Simulation summary

Crystal, Symmetry, Case, Method, Remark, Result, experiment
"as-grown Ge:Tl (Tl concentration 10^17.7 cm⁻³, growth at 450 °C)", -, -, VASP (PBEsol with hybrid band edges), -, chemical potential excess over saturation 0.572 eV, -
Mg2ZnO3, I4/mmm, -, DFT (PBEsol), -, directional harmonic mean hole mass ⟨1/m_h*⟩⁻¹ 0.833 m0; VRH shear modulus G 104.5 GPa; aggregate Young's modulus Y (VRH) 259.7 GPa; stiffness matrix element C11 317.2 GPa; stiffness matrix element C12 71.42 GPa, -
NiAs-type CrTe, -, -, DFT (PBE), -, maximum local moment m_max 3.65 μB; volume magnetization μ_0M 0.97 T; abs((N_↑ − N_↓)/(N_↑ + N_↓)) at E_F 39 %; energy change from FM to the most stable non-FM ordering 18 meV per magnetic atom, "ordered moment 2.45 μB (NiAs type, for Cr), saturation magnetisation 0.302 T (298 K)"
RuNiCu3, "I4mm, tetragonal", "(110) slab, film thickness 3.6 Å", DFT (LDA), -, density of states within about 0.2 eV of the Fermi energy 1.280 states/eV per atom; DOS spin polarization near E_F -12.72 %; maximum site-projected spin moment 0.440 μB, -
TiCl2, "Fm-3m, cubic", -, MACE-MPA-0 (machine-learned potential), without LO-TO splitting, ω_max(Γ) 241 cm-1, -
NiTe, "P6_3/mmc, hexagonal", in the PdTe lattice, DFT (PBEsol), -, ρ_0λ along c 6.549 10⁻¹⁶ Ω m², -
PtAg3, Pmmm, -, DFT (PBEsol), -, lowest Γ-point phonon frequency excluding acoustic modes (imaginary reported as negative) 76.62 cm-1; electron-phonon mass enhancement parameter λ 0.153; electron mean free path at room temperature 32.49 nm, -
Na2AuP, "Cmcm, orthorhombic", start: r²SCAN, G0W0 from r2SCAN, -, "min. E_g^dir (G0W0, r2SCAN start) 1.00 eV; lowest direct bandgap relative to the fundamental bandgap (one-shot GW from r2SCAN) 0.04 eV", -
Ag2TiCl6, "R-3, rhombohedral", -, r2SCAN+rVV10, -, D_calc 3.91 g/cm3; energy relative to competing phases 6 meV per atom; cohesive energy (E_coh) 3.45 eV atom⁻¹, -
BaAlGeH, P3m1, at 2 GPa, DFT (PBEsol), -, lowest Γ-point phonon frequency excluding acoustic modes (imaginary reported as negative) 115.8 cm-1, -
CaCu5-type SrCu5, -, -, DFT (PBEsol), -, lowest Γ-point phonon frequency excluding acoustic modes (imaginary reported as negative) 83.52 cm-1, -
BaS3, "P-42_1m, tetragonal", (110) plane strained biaxially by -3%, DFT (PBEsol), -, strain along the (110) plane normal 1.363 %, -
C15 LaNi2, -, -, PET-OMAD-S (machine-learned potential), -, atomic volume 15.8 Å³/atom, volume 16.80 Å³/atom (diffraction)
V3O5F, "Pm, monoclinic", -, r2SCAN+U+rVV10, -, maximum local moment m_max 1.44 μB; volume magnetization μ_0M 0.51 T; energy change from FM to the most stable non-FM ordering 8 meV per magnetic atom, -
Na2PbF6, "P-31m, trigonal", -, DFT (r2SCAN), -, optical dielectric constant 2.14; minimum optical phonon frequency at q = 0 76 cm-1; maximum zone-center phonon frequency with LO-TO splitting 533 cm-1, -
MgB2C2, "Pbcn, orthorhombic", temperature: 300, DFT (r2SCAN), -, "lattice thermal conductivity along the most conductive direction at room temperature (BTE, r2SCAN) 48.04 W/m-K; minimum over directions of the r2SCAN lattice thermal conductivity (LTC) at room temperature 9.30 W/m-K; κ_L,max/κ_L,min (r2SCAN, 300 K) 5.2; r2SCAN-BTE orientationally averaged lattice thermal conductivity at room temperature in the isotopically pure limit 39.51 W/m-K; mean relative phonon linewidth at room temperature (r2SCAN) 0.9 %; fraction of the phonon thermal conductivity carried by interband tunneling at room temperature (r2SCAN BTE) 2 %", -
RbBaF3, "R3c, rhombohedral", -, hybrid DFT (HSE06), -, total magnetic moment per atom 0.00 μB/atom, -
NbSiC2, P3m1, -, PET-MAD-S 1.6 (machine-learned potential), without LO-TO splitting, ω_max(Γ) 826 cm-1, -
NiMn2GeO6, "R-3, rhombohedral", -, r2SCAN+rVV10, -, D_calc 5.75 g/cm3; energy relative to competing phases 19 meV per atom; cohesive energy (E_coh) 5.17 eV atom⁻¹, -
SnWO4, "Cc, monoclinic", -, hybrid DFT (HSE06), -, calculated electronic band gap 1.71 eV, "SnWO4 (β, P213): optical gap 2.91 eV (powder, microcubes)"
AuCu3-type YSn3, "Pm-3m, cubic", -, isotropic Eliashberg theory in PBEsol, -, isotropic Eliashberg T_c 5.3 K, -
BeSnF4, Pbcn, -, the Bethe-Salpeter equation (on r2SCAN's bands), -, "lowest singlet exciton binding energy from the Bethe–Salpeter equation 1.028 eV; E(first bright exciton) − E(S_1) 453 meV; offset above S_1 of the lowest singlet exciton that is not optically dark 453 meV; first bright exciton's total oscillator strength 1.58 per nm³; f_osc (first bright exciton, optimal polarization) 4.7 per nm³; exciton singlet–triplet splitting 1191.4 meV", -
Na2Ge, "P4/nmm, tetragonal", -, DFT (PBE), -, atomic volume 26.2 Å³/atom, -
Rb2BaW2O8, R-3m, -, hybrid DFT (HSE06), -, calculated minimum direct band gap 6.46 eV, -